| formula | symmetry | system | theory | volume [Å³ per atom] | lab value |
|---|---|---|---|---|---|
| NiMn5N5 | P4/mmm | - | DFT-PBEsol | 8.8 | - |
| ZrPd6Cu5 | Cmmm | - | DFT (r2SCAN) | 14.0 | - |
| HfPd6Zn | P4/mmm | - | DFT-PBEsol | 14.9 | - |
| CaLaIn6 | P4/mmm | - | DFT (r2SCAN) | 26.4 | - |
| Sn4S3Te | Cmmm | - | PET-MAD-S 1.6 (machine-learned potential) | 26.7 | - |
| SrAg4Sb2 | R-3m | +2% uniaxial strain along [11-20] | hybrid DFT (HSE06) | 24.0 | unstrained SrAg4Sb2 (R-3m): volume = 23.19 Å³/atom (295 K, diffraction) |
| HfPt2S2Se4 | P3m1 | (0001) in-plane biaxial strain of -1.6% | HSE06+D3 | 21.7 | - |
| TaTiN2 | Pmc21 | - | OFR2 | 12.4 | - |
| Rb2NaFeO4 | C2 | - | r2SCAN+U | 17.7 | - |
| K2TlNpO6 | Fm-3m | - | DFT (r2SCAN) | 15.3 | - |
| FeN | I4/mmm | - | GAM | 9.4 | FeN (F-43m): volume = 9.99 Å³/atom (diffraction) |
| Sr5Pb3ZnO12 | P-62m | - | DFT (r2SCAN) | 15.2 | - |